First-principles data

| Crystal | Space group | System | measured | Theory | Remark | Result |
|---|---|---|---|---|---|---|
| AlCoPt2 | I4/mmm, tetragonal | - | - | r2SCAN | - | elastic constant C11 312 GPa; elastic constant C12 176 GPa; elastic constant C13 164 GPa; elastic constant C33 315 GPa; elastic constant C44 101 GPa; elastic constant C66 155 GPa |
| MAX-phase AlTi2N | - | - | bulk modulus 169 GPa (powder, synchrotron X-ray diffraction in a diamond anvil cell to about 50 GPa) | r2SCAN | - | dω/dP of the highest-frequency phonon 4.3 cm-1/GPa; Grüneisen parameter γi of the highest-wavenumber mode 1.20; minimum of −∂ln ωi/∂ln V over modes with ωi ≥ 50 cm-1 1.2; B0 168 GPa |
| In2Ba3O6 | I4/mmm, tetragonal | (110) biaxial strain, ε∥ = +2%, ε⊥ = 0 | - | M08-SO | - | calculated minimum direct band gap 5.000 eV |
| K2Na2OSe | P4mm | -1.6% biaxial strain in the (100) plane | - | PBEsol | - | calculated bandgap energy 1.8 eV |
| Ni2TaP | Pnma, orthorhombic | - | - | r2SCAN | - | mean Bader effective charge QB of Ta 1.46 e; mean Bader effective charge QB of Ni -0.21 e; mean Bader effective charge QB of P -1.04 e |
| ordered Ga0.5Al0.5P | C2/m, monoclinic | - | - | SG4 | - | mean atomic volume 20 Å³/atom |
| FeCr3Mo2 | R-3m, rhombohedral | - | - | r2SCAN | - | elastic constant C11 375 GPa; elastic constant C12 204 GPa; elastic constant C13 172 GPa; elastic constant C33 379 GPa; elastic constant C44 75.0 GPa; elastic constant C14 15.7 GPa |
| ordered MgMnSi0.75Ge0.25 | I4mm, tetragonal | uniaxial [110] strain of +0.5% | - | r2SCAN | not the ground state; doubtful: the cells may be in different spin or electronic states, so their differences needn't come from the stated change | magnetic moment 1.0 μB per atom |
| Ga17Sb23Se60 glass | - | - | - | r2SCAN+rVV10 | a learned potential made the glass | electronic dielectric constant 8.99; static dielectric constant (electronic + ionic) 20.2 |
| KRhF4 | C2/c | - | - | r2SCAN | - | average atomic basin volume of potassium from Bader analysis 19.5 Å^3; average atomic basin volume of rhodium from Bader analysis 12.1 Å^3; average atomic basin volume of fluorine from Bader analysis 13.4 Å^3 |
| cubic Y2O3 | Ia-3, cubic | vacancy–Al defect pair (V_O–Al_Y) | - | HSE06 | - | Eb (isolated defects minus complex) for Fermi energy at mid-gap 1.18 eV; Eb (isolated defects minus complex) for Fermi energy at the conduction band edge 0.65 eV; Eb (isolated defects minus complex) for neutral pair from neutral constituents 0.41 eV |
| ReClF3 | P-1, triclinic | - | - | r2SCAN+rVV10 | - | energy separation between the two highest valence bands 0.10 eV |
| film of AlSb(110) on GaSb(110) | - | - | the interface of GaSb with AlSb: valence band offset 0.4 eV (GaSb's edge is the higher, 300 K), conduction band offset 0.51 eV (in size, (100) face, AlSb on GaSb(100), photoemission) | r2SCAN+rVV10 with HSE06 band edges | - | ΔEv (film relative to the substrate) -0.490 eV; ΔEc (film relative to the substrate) 0.450 eV |
| Ga2V3Nb | C2/m, monoclinic | - | - | r2SCAN | - | interband imaginary permittivity ε″ at 3 eV 20; interband imaginary permittivity ε″ at 5 eV 11 |
| Sn3InAu4 | Pmm2, orthorhombic | - | - | PET-MAD-S 1.6 (machine-learned potential) | - | softest optical mode frequency at q = 0 (negative if unstable) 37.92 cm^-1 |
| ZnTi3C | P63/mmc, hexagonal | - | - | r2SCAN | - | mean atomic volume 14 Å³/atom |